PET-MAD-S 1.6 (machine-learned potential) gives Ga₂InAlAs₃Sb in Amm2 a volume of 25.7 Å³/atom.
GGA-PBEsol gives tantalum hemicarbide in P6₃mc a volume of 13.6 Å³/atom. Experimentally, Ta2C (P-3m1) has a volume of 13.77 Å³/atom (293 K, diffraction).
PET-OMat-S (machine-learned potential) predicts that SnGaCa₂ in P4/mmm has a volume of 27.0 Å³/atom.
SOGGA predicts that Hg₃CdTe₂Se₂ in C2 has a volume of 31.1 Å³/atom.
r²SCAN gives AlNiPdTi in F4̄3m a volume of 13.8 Å³/atom.
r²SCAN+rVV10 gives La₉Sb₅O₅ in P4/n a volume of 26.8 Å³/atom. Experiment gives it a volume of 26.66 Å³/atom (diffraction).
optPBE-vdW gives Sn₄S₆TeSe in P3m1 a volume of 26.1 Å³/atom.
HSEsol gives Ni₁₂Yb₂P₇ in P6̄ a volume of 11.7 Å³/atom. Experiment gives Ni12Yb2P7 (P-6) a volume of 12.36 Å³/atom (diffraction).
r²SCAN+U predicts that AlCuNa₂F₇ in Imma has a volume of 11.8 Å³/atom.
PET-OMAD-S (machine-learned potential) gives PtLi₂Sb in F4̄3m a volume of 15.5 Å³/atom.
r²SCAN predicts that Al₂ScSi₂ in P3̄m1 has a volume of 18.5 Å³/atom.
r²SCAN gives V₂Ti₄Sc₂Sr₇Sb₂O₁₇ in I4/mmm a volume of 14.3 Å³/atom.